MgIr2Al (space group Fm-3m) / PBEsol with the coupling to phonons / electronic specific heat coefficient γ 2.52 mJ/(mol K²)
AlGa3P4 (space group P-43m) / PET-OMAD-S (machine-learned potential) / average volume per atom 20 Å3/atom
LaZn (space group Pm-3m) / DFT (PBE) / B_0 47 GPa
CeFeSi2 (space group P21/m) / DFT (r2SCAN) / average volume per atom 17 Å3/atom
8H-SiC (space group P63mc), started as P63mc (form 2) / PET-OMAD-S (machine-learned potential) (remark: doubtful: the k-mesh, or the interpolation on it, may be too coarse) / lattice thermal conductivity (κ_xx + κ_yy + κ_zz)/3 at 300 K 347.3 W/(m K) / c-axis lattice thermal conductivity at 300 K 250.9 W/(m K) / directionally averaged lattice thermal conductivity at 300 K without isotope scattering 392.1 W/(m K) [experiment: SiC (6H, P63mc): thermal conductivity 273 W/(m K) (single crystal, along c, 300 K, semi-insulating); SiC (hexagonal (listed as wurtzite), P63mc): thermal conductivity 4.9 W/(cm K)]
wurtzite AlN (space group P63mc), +2% biaxial strain in the (0001) plane, other dimensions held / DFT (PBEsol) / nearest-neighbor distance averaged over all atoms 1.924 Å / shortest Al nearest-neighbour distance 1.924 Å / d_max from Al to its first coordination shell 1.925 Å
Yb2RhCu3 (space group R-3m) / PBEsol, at 300 K with vibrations / V(300 K) from PBEsol including phonons 16.15 Å3/atom
NaMn2F6 (space group P42/mnm) / DFT (PBE) / average volume per atom 13 Å3/atom
PtCuInSn (space group P3m1) / DFT (PBEsol) / room-temperature resistivity 10 uOhm cm
NaSbTeO6 (space group P312), temperature: 300 / Boltzmann equation in PET-MAD, on a structure that the potential relaxed and DFT didn't / ratio of coherences' conductivity κ_C to total lattice thermal conductivity at 300 K (Boltzmann equation, machine-learned force field) 2 % / τ_4ph⁻¹/τ_tot⁻¹ for heat-carrying phonons at T = 300 K (machine-learned potential, Boltzmann equation) 12 % / phonon mean free path at which the normalized cumulative κ_L reaches 0.5 (BTE with an MLFF, T = 300 K) 39.5 nm
Cs2Po (space group Fm-3m) / DFT (r2SCAN) / theoretical minimum direct band gap 2.20 eV
ThBe13 (space group Fm-3c) / DFT (r2SCAN) / density 4.18 g cm⁻³ / energy relative to competing phases -118 meV per atom / cohesive energy E_c 4.12 eV/atom / Fermi-level density of states 0.17 per eV per atom [experiment: density 4.1 g/cm³]
NaPt2Bi3 (space group R3m) / r²SCAN with spin-orbit coupling / Fermi-surface-averaged spin splitting in r²SCAN 148 meV
delafossite CuInO2 (space group R-3m), at 6 GPa / PET-OMAD-S (machine-learned potential) / polycrystalline shear modulus in the Voigt-Reuss-Hill approximation 28.67 GPa / Young's modulus E in the Hill approximation 81.12 GPa / C11 197.6 GPa / C12 102.8 GPa / C13 133.0 GPa / C33 378.3 GPa
zinc telluride (ZnTe) / DFT (PBEsol) / B_0 51 GPa [experiment: bulk modulus 51 GPa]
CsBe2F5 (space group P321) / DFT (PBE) / magnetic moment per atom 0.0 μ_B/atom
Pt3AgGaGe (space group P-6m2) / DFT (r2SCAN) / density 12.89 g cm⁻³ / cohesive energy E_c 4.80 eV/atom / Fermi-level density of states 0.232 per eV per atom
RaGdMn2O5 (space group P4/mmm) / DFT (r2SCAN) / maximum local moment m_max 6.90 Bohr magnetons / abs((N_↑ − N_↓)/(N_↑ + N_↓)) at E_F 2 %
SrPd2Tl2 (space group I4/mmm) / DFT (PBEsol) / magnetic moment per atom 0.0 μ_B/atom
NiOsO3(OH) (space group Cc) / r²SCAN+U / magnetic moment per atom 0.0 μ_B/atom
LaI (space group P63/mmc) / DFT (PBEsol) / B_0 52 GPa
paraelectric hexagonal YGaO3 / DFT (r2SCAN) / formation energy -3.0 eV/atom
thallium metavanadate (TlVO3) (space group R-3) / r²SCAN+rVV10 / electron density-of-states effective mass 4.78 m_e / smallest principal value of the conduction-band effective mass tensor 1.79 m_e / electron effective mass in the heaviest direction 2.91 m_e / splitting between the lowest and next conduction bands at the conduction band minimum 0.18 eV / hole DOS mass 0.92 m_e / minimum eigenvalue of the hole effective-mass tensor 0.74 m_e
TlInSi2Se6 (space group P1) / r²SCAN+rVV10 / average volume per atom 27 Å3/atom